Compound; Space group; System; Functional; Result; experimental value
barium dysprosium copper oxide (BaDy2CuO5); Pnma; -; GGA-PBEsol; V/N 13.4 A^3/atom; volume 13.73 Å³/atom (diffraction)
Eu2MgSi2O7; P-42_1m; 600 K; r²SCAN; "lattice contribution to the thermal conductivity 1.4 W m⁻¹ K⁻¹; isotopically pure lattice thermal conductivity 1.4 W m⁻¹ K⁻¹; κL at 100 nm grain size 1.2 W m⁻¹ K⁻¹; phonon thermal diffusivity Dph 0.50 mm²/s; isochoric volumetric heat capacity 2.69 MJ/(m³ K); Cv-weighted anharmonic phonon linewidth as % of frequency 7.1"; -